ClF₆HK₂ (C2/m) by HSE06 hybrid DFT => average volume per atom 16 Å3/atom
Ru₂TeY₂ (R3̄m) by r2SCAN meta-GGA => average volume per atom 24 Å3/atom
CV2 (P-3m1) by DFT (PBE) => average volume per atom 11 Å3/atom; vs observed: CV2 (Pbcn): volume = 10.99 Å³/atom (diffraction)
BrGaS (Pca2₁) by DFT (PBE) => average volume per atom 31 Å3/atom
F₆Hg₃OSb₂ (C2) by r2SCAN meta-GGA => average volume per atom 22 Å3/atom
fluorite-type CoSi2 (Fm-3m) by PET-MAD-S 1.6 (machine-learned potential) => average volume per atom 12 Å3/atom; vs observed: volume = 12.87 Å³/atom (diffraction)
B3 aluminum arsenide, under uniaxial strain of +1% in the [111] direction by PET-OMat-S (machine-learned potential) => average volume per atom 24 Å3/atom; vs observed: unstrained AlAs (F-43m): volume = 22.67 Å³/atom (diffraction)
Cd₂K₂Te₃ (Cmc2₁) by r2SCAN meta-GGA => average volume per atom 38 Å3/atom
ceria (CeO₂) (Fm3̄m), at a pressure of 10 GPa by DFT (PBEsol) => average volume per atom 13 Å3/atom; vs observed: CeO2 (Fm-3m) at ambient pressure: volume = 13.18 Å³/atom (298 K, diffraction)
Ruddlesden-Popper barium orthostannate, under uniaxial strain of -0.8% in the [001] direction by DFT (PBEsol) => average volume per atom 16 Å3/atom; vs observed: unstrained Ba2SnO4 (I4/mmm): volume = 16.17 Å³/atom (diffraction)
spinel magnesium orthogermanate by PET-MAD-S 1.6 (machine-learned potential) => average volume per atom 10 Å3/atom; vs observed: volume = 10.01 Å³/atom (diffraction)
Rb2SrP2O7 (C2/c) by r2SCAN meta-GGA => average volume per atom 16 Å3/atom; vs observed: volume = 16.19 Å³/atom (diffraction)
vacancy-ordered double perovskite Rb2PdBr6 (Fm-3m) by DFT (PBE) => average volume per atom 34 Å3/atom; vs observed: volume = 27.94 Å³/atom (diffraction)
Li2TcI6 (R-3) by r²SCAN+rVV10 => average volume per atom 32 Å3/atom
Rb2CaMgI6 (Fm-3m) by r²SCAN+rVV10 => average volume per atom 42 Å3/atom
rock-salt scandium arsenide (Fm3̄m), at a pressure of 15 GPa by DFT-LDA => average volume per atom 17 Å3/atom; vs observed: ScAs (Fm-3m) at ambient pressure: volume = 20.39 Å³/atom (diffraction)
BiPd (P6₃/mmc) by r2SCAN meta-GGA => average volume per atom 23 Å3/atom; vs observed: volume = 22.04 Å³/atom (diffraction)
H₄Ni₃Zr (P6₃mc) by r2SCAN meta-GGA => average volume per atom 8 Å3/atom
GeHF3 (R3m) by rev-vdW-DF2 => average volume per atom 15 Å3/atom
Ca₂N₂Zn (I4/mmm) by DFT-LDA => average volume per atom 15 Å3/atom; vs observed: volume = 16.26 Å³/atom (diffraction)
wurtzite zinc telluride (P6₃mc) by DFT (PBEsol) => average volume per atom 28 Å3/atom; vs observed: volume = 27.59 Å³/atom (diffraction)
PaRhAs (P63/mmc), no spin by r2SCAN meta-GGA => average volume per atom 19 Å3/atom
LiOH·2H₂O (P1) by r²SCAN+D4 => average volume per atom 8 Å3/atom
F₆KLiSi (P6₃mc) by r²SCAN0 => average volume per atom 12 Å3/atom